Y2Ga2GeSi (space group Amm2) by r²SCAN => position of the reflectivity dip 560 nm, reflectance at the dip 55 %
Th3N4(0001)/AlInP2(100) [zincblende (110)] stack by r2SCAN+rVV10 => interfacial work of separation 1.66 J/m2, smallest cross-interface atomic separation 1.81 Å, interface dipole -1.71 eV
Zn2SnO4 (space group I-42m) by r2SCAN+D3(BJ)-ATM => direction-averaged optical dielectric constant 3.946, n_avg (long-wavelength limit, mean over directions) 1.986 [measured: Zn2SnO4 (Fd-3m): electronic permittivity 4.13 (film, optical reflectance), refractive index 2]
BiAu6AgBa2 (space group C2/m, No. 12) by r²SCAN => real part ε1 of the complex permittivity for 633 nm light -7.6, absorptive part ε2 of the complex permittivity for 633 nm light 19
melt-quenched amorphous Ge0.28Te0.23Se0.49 by r2SCAN+rVV10 (remark: a learned potential made the glass) => optical dielectric constant 8.41, static permittivity εs 12.8
Y2IrAlH12 (space group I-42d) by r²SCAN => ρ 4.31 g/cm3, cohesive energy (E_coh) 3.38 eV per atom
TiCo3O8 (space group P63mc, No. 186) by r2SCAN+U => valence-band separation Ev1 − Ev2 within the VBM spin channel 0.00 eV
RhPt2Ni2Al5 (space group P4/mmm) by PET-OMat-S (machine-learned potential) => bulk modulus 173 GPa
Ga2ZnSeS3 (space group P1, No. 1), at 600 K by r²SCAN => κ_lat 5.6 W m-1 K-1, κ_lat without phonon-isotope scattering 5.6 W m-1 K-1, phonon thermal conductivity κph in grains of size 100 nm 3.2 W m-1 K-1, thermal diffusivity of the lattice 3.0 mm²/s, volumetric heat capacity at constant volume 1.85 MJ/(m³ K), anharmonic phonon linewidth as a percentage of phonon frequency (weighted by heat capacity) 2.4
AlICl6 (space group P21, No. 4), point defect Mg_Al by r2SCAN+rVV10 with HSE06 band edges => zero-phonon line energy E_ZPL for capture of an electron by the defect with charge 0 1.84 eV, lattice relaxation energy for electron capture by the 0 charge state 1.34 eV, avg. phonon energy (e⁻ capture at q = 0) 21 meV, lower limit on the Huang–Rhys factor for electron capture by a center of charge 0 63.6, configuration-coordinate crossing-point barrier for electron capture by the 0 charge state 0.05 eV
SnHgK2Se4 (space group I-42m, No. 121) by r²SCAN => volume per atom 29.1 Å3/atom [measured: volume 28.27 Å³/atom (diffraction)]
CrV2Ti (space group P4/mmm, No. 123), neutral vanadium on the chromium site, 32-atom cell, from the pure elements by PET-OMat-S (machine-learned potential) => E_form 0.20 eV
Na3Cr3VO8 (space group C2) by r2SCAN+U => theoretical bandgap 1.28 eV
ordered FeSb1.5As0.5 (space group Pm, No. 6) by r²SCAN => spontaneous magnetization 0.089 T, spin polarization at the Fermi level 19 %
CaMo (space group P4/nmm) by r²SCAN => ΔEf 0.04 eV per atom
Cr2FeSeS3 (space group Cm, No. 8) by r2SCAN+U and HSE06 => maximum polar-mode LO frequency ωLO 382 1/cm